Values from experiment

compound & method & unit cell volume [Å³] \\
\hline
C18H18N8NiO2 (P-1, 47 atoms per cell, 298 K, diffraction) & experiment & 494 \\
VSn2 (Fddd, 48 atoms per cell, diffraction) & experiment & 972 \\
VTa2O6 (trirutile, P42/mnm, 18 atoms per cell) & experiment & 207 \\
Co (Fm-3m, 4 atoms per cell, 291 K, diffraction) & experiment & 45 \\
LiH (NaCl type, Fm-3m, Z = 4, 298 K, 7Li isotope, x-ray diffraction) & experiment & 68 \\
MnHgSb2H18C6Se5N4 (P-1, Z = 2, 296 K, diffraction) & experiment & 942 \\
V2Ni3O8 (Cmce, 52 atoms per cell, diffraction) & experiment & 559 \\
Ta5B6 (Cmmm, 22 atoms per cell, diffraction) & experiment & 233 \\
CS14 (R-3m, hexagonal axes, Z = 3, diffraction) & experiment & 1140 \\
H10PtC3N2Cl2 (Pbcm, 72 atoms per cell, 296 K, diffraction) & experiment & 789 \\
Cs2(AuI2)(AuBr4) (tetragonal distorted perovskite, I4/mmm, Z = 2, powder X-ray diffraction) & experiment & 703 \\
CsYTe3O8 (R-3, hexagonal axes, 78 atoms per cell, 298 K, diffraction) & experiment & 1360 \\